Simulation summary

Calculations on Cs3TaSe2Po2 (Fmm2, No. 42) with r2SCAN+rVV10 yield a formation energy per atom of -1.1 eV atom⁻¹.

With SOGGA, we obtain for Mo2Ta2S5Te3 (P3m1, No. 156) (remark: doubtful: it includes the strain energy of another functional's geometry) a formation energy per atom of -0.7 eV atom⁻¹.

With r2SCAN, we obtain for Co2FeSe4 (Cm, No. 8) a formation energy per atom of -0.3 eV atom⁻¹.

With r2SCAN, we obtain for MgNi2Sn (Fm-3m, No. 225) a formation energy per atom of -0.2 eV atom⁻¹.

With r2SCAN, we obtain for Y5AgAl2 (I4/mcm, No. 140) a formation energy per atom of -0.3 eV atom⁻¹.

With r2SCAN, we obtain for CaTiRhAgBi3 (Pm, No. 6) a formation energy per atom of -0.5 eV atom⁻¹.

With r2SCAN, we obtain for Ba2CdPoO6 (Fm-3m, No. 225) a formation energy per atom of -1.9 eV atom⁻¹.

With r2SCAN, we obtain for Hf4PdCu (P4/mmm, No. 123) a formation energy per atom of -0.3 eV atom⁻¹.

Calculations on RbVO2 (R-3m) with r2SCAN yield a formation energy per atom of -2.1 eV atom⁻¹.

With SOGGA11, we obtain for SnGeSi3 (C2/m, No. 12) a formation energy per atom of 0.1 eV atom⁻¹.

With r2SCAN, we obtain for ScNi4Cu (F-43m, No. 216) a formation energy per atom of -0.3 eV atom⁻¹.

With r2SCAN, we obtain for Mg4AgGa3 (Pmma) a formation energy per atom of -0.1 eV atom⁻¹.

With HSE06, we obtain for Li5PO (P4/mmm, No. 123) (remark: doubtful: it includes the strain energy of another functional's geometry) a formation energy per atom of -1.1 eV atom⁻¹.

With r2SCAN-L, we obtain for MgPt5Al4 (P4/mmm, No. 123) a formation energy per atom of -0.9 eV atom⁻¹.

Calculations on SmMoO4F (P21/c, No. 14) with r2SCAN yield a formation energy per atom of -3.1 eV atom⁻¹.

With LDA, we obtain for Bi6S2Te7 (C2/m, No. 12) (remark: doubtful: it relaxed to a cell whose proportions differ from the given one's by over 8%) a formation energy per atom of -0.3 eV atom⁻¹.

With HSE06, we obtain for CaPdSi2Ge (I4mm, No. 107) a formation energy per atom of -0.5 eV atom⁻¹.

Calculations on CsKMnBr4 (P21/m, No. 11) with r2SCAN+U+rVV10 yield a formation energy per atom of -1.7 eV atom⁻¹.

Calculations on Ti2FeIr (P4/mmm) with PBEsol yield a formation energy per atom of -0.7 eV atom⁻¹.

Calculations on Ti4GeSe8 (R-3m, No. 166) with r2SCAN yield a formation energy per atom of -1.1 eV atom⁻¹.

With LDA, we obtain for Ba3Ge5 (Cmcm, No. 63) a formation energy per atom of -0.6 eV atom⁻¹.

Calculations on Sc5Ga (Cmmm, No. 65) with r2SCAN yield a formation energy per atom of -0.2 eV atom⁻¹.

Calculations on a random alloy of CuAl0.233Sc0.767O2 (P63/mmc) with r2SCAN yield a formation energy per atom of -2.5 eV atom⁻¹.

Calculations on Zn3CdS4 (P-43m) with LDA (remark: doubtful: it includes the strain energy of another functional's geometry) yield a formation energy per atom of -0.8 eV atom⁻¹.

Calculations on CuAu5Ge (C2/c, No. 15) with r2SCAN yield a formation energy per atom of 0.1 eV atom⁻¹.

Calculations on Ca2PdH4 (I4/mmm, No. 139) with r2SCAN yield a formation energy per atom of -0.6 eV atom⁻¹.

With r2SCAN, we obtain for Ni2In3 (P-3m1, No. 164) a formation energy per atom of -0.2 eV atom⁻¹. Experimentally, it has a formation enthalpy of -0.2147 eV/atom (298.15 K, experimental value quoted from Schmid).

Calculations on Cd4HgS2Te2Se (Cm, No. 8) with PBEsol yield a formation energy per atom of -0.4 eV atom⁻¹.

With MACE-MPA-0 (machine-learned potential), we obtain for beta-Ti3Au (Pm-3n, No. 223) a formation energy per atom of -0.4 eV atom⁻¹.

With r2SCAN+rVV10, we obtain for WC-type ZrSe (P-6m2, No. 187) a formation energy per atom of -1.6 eV atom⁻¹.

Calculations on MgAu6In (P-6m2, No. 187) with r2SCAN yield a formation energy per atom of -0.3 eV atom⁻¹.

Calculations on Mg3TaPt12 (P4/mmm, No. 123) with r2SCAN yield a formation energy per atom of -0.7 eV atom⁻¹.